Task: estimate the r²SCAN result for Ca2Pt4ZnAl3 in P-4m2.
Answer: energy above the convex hull 7 meV atom⁻¹, E_coh per atom 4.94 eV per atom, density of states at the Fermi level 0.36 per eV per atom, band value of the electronic specific heat coefficient 8.6 mJ/(mol K²), density 9.07 g/cm³ and DFT+SOC formation energy -1.007 eV per atom

Q: What does PBEsol+DMFT give for AgNi3Al4 in Cmmm?
A: The electronic heat capacity coefficient is 6.976 mJ/(mol K²).

Task: estimate the r²SCAN result for MgNi12Ga3 in P4/mmm.
Answer: energy above the convex hull 23 meV atom⁻¹, E_coh per atom 4.35 eV per atom, density of states at the Fermi level 0.51 per eV per atom, band value of the electronic specific heat coefficient 19.2 mJ/(mol K²) and density 8.66 g/cm³

Task: estimate the r²SCAN result for YMg3Ni8 in R3m.
Answer: energy above the convex hull 15 meV atom⁻¹, E_coh per atom 4.11 eV per atom, density of states at the Fermi level 1.01 per eV per atom, band value of the electronic specific heat coefficient 28.4 mJ/(mol K²) and density 6.52 g/cm³

Task: estimate the r2SCAN+DMFT at 600 K with a fixed double counting result for V4Mn4C in P4/mmm (double counting: fixed, bands: r2scan, kelvin: 600).
Answer: relative DMFT spectral weight of the magnetic ions at the poorer gap edge (taken as 0 for no gap or a gap set by a wide band) 0.00 % and electronic heat capacity coefficient by DMFT 20.7 mJ/(mol K²)

Q: What does r²SCAN give for MgGa6Sn in Amm2?
A: The energy above the convex hull is 148 meV atom⁻¹, the E_coh per atom is 2.66 eV per atom, the density of states at the Fermi level is 0.36 per eV per atom, the band value of the electronic specific heat coefficient is 6.88 mJ/(mol K²), the density is 6.01 g/cm³ and the DFT+SOC formation energy is 0.089 eV per atom.

Task: estimate the r²SCAN result for Zr6RhAl2 in P-62m.
Answer: energy above the convex hull 1 meV atom⁻¹, E_coh per atom 5.66 eV per atom, density of states at the Fermi level 1.12 per eV per atom, band value of the electronic specific heat coefficient 23.76 mJ/(mol K²) and density 6.27 g/cm³

Task: estimate the r²SCAN result for Mg2SnSiP4 in I-4.
Answer: vibrational entropy at 50 K 16.0 J/(mol K), vibrational entropy at 100 K 54.4 J/(mol K), vibrational entropy at 200 K 134.4 J/(mol K), vibrational entropy at 298 K 197.6 J/(mol K), vibrational entropy at 600 K 326.4 J/(mol K) and vibrational entropy at 1000 K 425.6 J/(mol K)

Task: estimate the r2SCAN, quasi-harmonic to first order, at constant pressure, with the electrons' part, if any result for ZnAlAsS in R3m.
Answer: r2SCAN-calculated heat capacity Cp at 300 K 89.6 J/(mol K)

Q: What does a learned potential, harmonic, at constant volume, on a structure that the potential relaxed and DFT didn't give for barium pyroarsenate (Ba2As2O7) in P-1?
A: The constant-volume heat capacity C_V at 298 K (MLIP, harmonic approximation) is 207 J/(mol K).

Q: What does PBEsol+DMFT give for L12 PtCo3 ((110) in-plane biaxial strain of -2.4%)?
A: The electronic heat capacity coefficient is 51.64 mJ/(mol K²).

Task: estimate the r²SCAN result for strontium selenate (SrSeO4) in Cmcm.
Answer: constant-volume heat capacity at 50 K 29.4 J/(mol K), constant-volume heat capacity at 100 K 60.6 J/(mol K), constant-volume heat capacity at 200 K 93.6 J/(mol K), constant-volume heat capacity at 298 K 112.2 J/(mol K), constant-volume heat capacity at 600 K 136.2 J/(mol K) and constant-volume heat capacity at 1000 K 144.0 J/(mol K)

Task: estimate the r2SCAN+rVV10 result for non-crystalline Si20C80 (3.101 g/cc) (remark: a learned potential made the glass; the glass is under strong stress).
Answer: S_vib(300 K) 0.811 k_B per atom and phonon zero-point energy 142 meV atom⁻¹

Task: estimate the PET-OMAD-S (machine-learned potential) result for antiperovskite Sr3NSb in Pm-3m.
Answer: average linear thermal expansion coefficient at 300 K 8.559 10⁻⁶/K, average Grüneisen parameter at 300 K 0.862, molar heat capacity at constant pressure and 300 K 118.05 J/(mol K) and entropy (298.15 K) 195.60 J/(mol K)

Task: estimate the r²SCAN result for rosiaite (lead metaantimonate) (PbSb2O6).
Answer: vibrational entropy at 50 K 23.4 J/(mol K), vibrational entropy at 100 K 61.2 J/(mol K), vibrational entropy at 200 K 132.3 J/(mol K), vibrational entropy at 298 K 192.6 J/(mol K), vibrational entropy at 600 K 326.7 J/(mol K) and vibrational entropy at 1000 K 435.6 J/(mol K)

Q: What does PBEsol+DMFT give for layered perovskite Sr2MoO4?
A: The electronic heat capacity coefficient is 11.998 mJ/(mol K²).
Experiment gives it a Sommerfeld coefficient of 11.97 mJ/(mol K²) (below 10 K, by heat-pulse calorimetry, on a polycrystal).

Task: estimate the r²SCAN result for LaMg2Pd4Al in R-3m.
Answer: energy above the convex hull 61 meV atom⁻¹, E_coh per atom 4.17 eV per atom, density of states at the Fermi level 0.47 per eV per atom, band value of the electronic specific heat coefficient 8.88 mJ/(mol K²) and density 7.20 g/cm³

Q: What does PBEsol+DMFT give for 1T-Nb2CS2 in P-3m1 (+2.25% shear strain between [1-100] and [0001])?
A: The electronic heat capacity coefficient is 3.480 mJ/(mol K²).

Task: estimate the r²SCAN result for RbK(NO3)2 in C2/c.
Answer: vibrational entropy at 50 K 46 J/(mol K), vibrational entropy at 100 K 117 J/(mol K), vibrational entropy at 200 K 211 J/(mol K), vibrational entropy at 298 K 274 J/(mol K), vibrational entropy at 600 K 407 J/(mol K) and vibrational entropy at 1000 K 520 J/(mol K)

Q: What does PBEsol+DMFT give for WMoIr2Co4 in Amm2 (+0.5% biaxial strain in the (001) plane)?
A: The electronic heat capacity coefficient is 28.808 mJ/(mol K²).

Q: What does r²SCAN give for CaPt4Au8 in I4/mmm?
A: The energy above the convex hull is 45 meV atom⁻¹, the E_coh per atom is 4.23 eV per atom, the density of states at the Fermi level is 0.47 per eV per atom, the band value of the electronic specific heat coefficient is 14.3 mJ/(mol K²), the density is 16.63 g/cm³ and the DFT+SOC formation energy is -0.214 eV per atom.

Q: What does r²SCAN give for Y5Pt2In4 in Pbam?
A: The energy above the convex hull is 0.0 meV atom⁻¹, the E_coh per atom is 4.72 eV per atom, the density of states at the Fermi level is 0.54 per eV per atom, the band value of the electronic specific heat coefficient is 14.1 mJ/(mol K²), the density is 8.00 g/cm³ and the DFT+SOC formation energy is -0.940 eV per atom.

Q: What does r²SCAN give for HfNF in P21/c?
A: The vibrational entropy at 50 K is 4.5 J/(mol K), the vibrational entropy at 100 K is 17.4 J/(mol K), the vibrational entropy at 200 K is 43.5 J/(mol K), the vibrational entropy at 298 K is 64.8 J/(mol K), the vibrational entropy at 600 K is 110.1 J/(mol K) and the vibrational entropy at 1000 K is 146.7 J/(mol K).

Q: What does r²SCAN give for gadolinium zirconate (Gd2Zr2O7) in C2/m?
A: The vibrational entropy at 50 K is 22 J/(mol K), the vibrational entropy at 100 K is 73 J/(mol K), the vibrational entropy at 200 K is 172 J/(mol K), the vibrational entropy at 298 K is 252 J/(mol K), the vibrational entropy at 600 K is 419 J/(mol K) and the vibrational entropy at 1000 K is 554 J/(mol K).